formula; space group; system; method; remark; result; experiment
monoclinic Er2TbRb3S6; C2/m, No. 12; -; r2SCAN+rVV10; 4f levels left out; "ΔE_hull 1 meV atom⁻¹; ρ 4.90 g/cm³"; -
Sr2CrPaS6; P21/c; -; DFT-r2SCAN; -; "u_rms(Sr) along a at 298 K 0.114 angstrom; b-axis RMS displacement of Sr at 298 K 0.105 angstrom; rms vibrational amplitude of strontium in the c direction at 298 K 0.113 angstrom; u_rms(Cr) along a at 298 K 0.079 angstrom; b-axis RMS displacement of Cr at 298 K 0.077 angstrom; rms vibrational amplitude of chromium in the c direction at 298 K 0.077 angstrom"; -
trigonal Y3PSe2; P-3m1, No. 164; -; DFT-HSE06; -; density of states within about 0.2 eV of the Fermi energy 0.327 states/eV per atom; -
orthorhombic Pd4Ba3Ge4; Immm, No. 71; -; DFT-r2SCAN; -; ρ 7.11 g/cm³; -
hexagonal zirconium(IV) selenide; P-6m2, No. 187; layer: kind 3 of 3; DFT-HSE06; -; calculated monolayer band gap 1.19 eV; -
orthorhombic ZrMnRb2S4; Fddd, No. 70; -; r2SCAN+rVV10; -; calculated Eg 1.76 eV; -
zinc-blende GaP; F-43m; Ga vacancy; DFT-HSE06; v_Ga can rearrange into a lower defect; "net spin magnetic moment ms at defect charge -1 2 μ_B; net spin magnetic moment ms at defect charge -2 1 μ_B; net spin magnetic moment ms at defect charge -3 0 μ_B"; -
monoclinic LiS8; C2/m, No. 12; -; BEEF-vdW; -; mean atomic volume 22.6 Å^3/atom; -
CaSb2O4; P42/mbc; -; r2SCAN shifted to the HSE06 gap; -; "refractive index perpendicular to the c axis at 589 nm 1.98; index of refraction along c at a wavelength of 589 nm 2.07"; -
orthorhombic manganese(II) aluminate; Imma, No. 74; -; r2SCAN+U; -; "ΔE_hull 125 meV atom⁻¹; ρ 4.16 g/cm³"; MnAl2O4 (spinel, Fd-3m): density 4.04 g/cm³ (X-ray density)
orthorhombic sodium ferrite; Pna2_1, No. 33; -; r2SCAN+U; -; mean atomic volume 13.6 Å^3/atom; volume 13.60 Å³/atom (diffraction)
cubic FeTl5Cl8; F-43m, No. 216; -; DFT-HSE06; -; "calculated lowest direct bandgap 2.25 eV; calculated Eg (with SOC) 2.22 eV"; -
orthorhombic ZnCu5Pd2; Pbam, No. 55; -; DFT-r2SCAN; -; "interband contribution to ε2 at 3 eV 9.2; interband contribution to ε2 at 5 eV 5.7"; -
BaRu2O6; P-31m; at 600 K; DFT-r2SCAN; -; "50% quantile of the κL-weighted phonon frequency distribution for a 100 nm grain size 81 cm^-1; 90% quantile of the κL-weighted phonon frequency distribution for a 100 nm grain size 289 cm^-1"; -
orthorhombic NpBa2O3N; Immm, No. 71; -; DFT-r2SCAN; -; "m*h,b 1.4 m₀; mh* (∥ c) 9.2 m₀"; -
CaZrV2O8; I-4m2; N on O's site, site 8i at 0.2 0 0.66; DD-RSH-CAM; further charges may be stable; "(+3/+2) charge transition level above the VBM 2.27 eV; (+3/+2) charge transition level below the CBM 3.08 eV; (+2/+1) charge transition level above the VBM 2.36 eV; (+2/+1) charge transition level below the CBM 2.99 eV; (+1/0) charge transition level above the VBM 2.58 eV; (+1/0) charge transition level below the CBM 2.78 eV"; -
hexagonal ZnPa2Si3; P-6m2, No. 187; -; DFT-r2SCAN; -; "number of electrons in occupied 6d states per Pa atom 3.4; DOS-weighted average of E − EF over occupied Pa 6d states -3.13 eV; number of electrons in occupied 5f states per Pa atom 1.7; DOS-weighted average of E − EF over occupied Pa 5f states -0.95 eV; number of electrons in occupied 3d states per Zn atom 9.9; DOS-weighted average of E − EF over occupied Zn 3d states -8.02 eV"; -
orthorhombic titanium oxide sulfate; Pnma, No. 62; -; DFT-HSE06; -; calculated Eg 3.71 eV; -
rhombohedral PdNi2Si4; R-3m, No. 166; -; DFT-r2SCAN; -; Fermi-level density of states 0.24 per eV per atom; -
monoclinic Au2BaAs2; P2_1/m, No. 11; -; PET-OMat-S (machine-learned potential); -; wavenumber of the lowest-lying optical phonon at the Brillouin zone centre (negative if imaginary) 27.09 cm^-1; -
triclinic VZr11O24; P1, No. 1; -; r2SCAN+U shifted to the HSE06 gap; -; "n(589 nm) at 46° from c 2.09; refractive index at 589 nm for light polarized at 43° to a 2.15; real part of the refractive index at 589 nm with the electric field 28° off the b axis 2.16"; -
AlW5; C2/m; -; PET-OMAD-S (machine-learned potential); -; mean atomic volume 15.5 Å^3/atom; -
rhombohedral Zn2Hg2CdS5; R3m, No. 160; -; DFT-PBEsol; -; "wavenumber of the lowest-lying optical phonon at the Brillouin zone centre (negative if imaginary) 21.93 cm^-1; phonon thermal conductivity perpendicular to the c-axis at room temperature 2.349 W m-1 K-1"; -
orthorhombic MnLuSi; Pnma, No. 62; -; DFT-r2SCAN; -; "NN Mn–Si separation 2.53 angstrom; NN Lu–Si separation 2.89 angstrom"; -